Simulation summary

formula  space group  case  theory  calculated band gap [eV]  measured
ScHfCuGa  F-43m  (110) surface, 9.2 Å film  rMS-RPBEl  0.00  -
MgZnS2  P3m1  pressurized to 4 GPa  mBEEF  3.54  -
In2AlN3  Cmc2_1  start: r²SCAN  GW (G₀W₀@r²SCAN)  2.25  -
SnSeS  P63mc  -  HSE06  1.44  SnSeS (alloy, P-3m1): band gap = 1.59 eV (nanostructure, diffuse reflectance)